Simulation summary

Compound, Symmetry, Functional, Result, lab value
NiWO4, P2/c, MS2, m_spin(Ni) 1.61 Bohr magnetons, "ordered moment 2.25 μB (single crystal, for Ni, single-crystal neutron diffraction)"
C5H6ClN3O, Pnma, r2SCAN+rVV10, E_hull 288 meV/atom; cohesive energy per atom 4.64 eV per atom; volumetric mass density 1.61 g cm⁻³, -
InSe on GaSe, -, HSE06 with r2SCAN's spin-orbit shift, computed band gap Eg of GaSe 2.98 eV; computed band gap Eg of InSe 2.39 eV, -
hafnium niobium carbide (Hf2NbC3), "P-3m1, no. 164", r²SCAN, plasma energy ħω_p 4.8 eV; rms electron speed at EF 0.65 ×10⁶ m/s; DOS at EF summed over both spin channels 0.25 per eV per atom; electron–phonon coupling constant λ 0.54; transport e-ph coupling strength (λtr) 0.64; phonon energy ħω where cumulative λtr(ω) reaches λtr/2 24 meV, -